C2H8O5N (P-1, 64 atoms per cell, 150 K, diffraction) | measured | cell volume 528 Å³
HgH6C6N2Cl2O (P-1, 36 atoms per cell, 173 K, diffraction) | measured | cell volume 444.5 Å³
MnBi (low-temperature phase (LTP), P63/mmc, 4 atoms per cell) | measured | cell volume 97.2 Å³
ScBO3 (calcite type, R-3c, hexagonal axes, 30 atoms per cell) | measured | cell volume 298.4 Å³
C8H9NO4S (P-1, Z = 2, 296 K, diffraction) | measured | cell volume 477.5 Å³
MgIn2S4 (spinel, Fd-3m, 56 atoms per cell, inverse spinel) | measured | cell volume 1228 Å³
KSO3 (P321, 30 atoms per cell, diffraction) | measured | cell volume 521.9 Å³
VN (fcc, Fm-3m, Z = 4) | measured | cell volume 68.92 Å³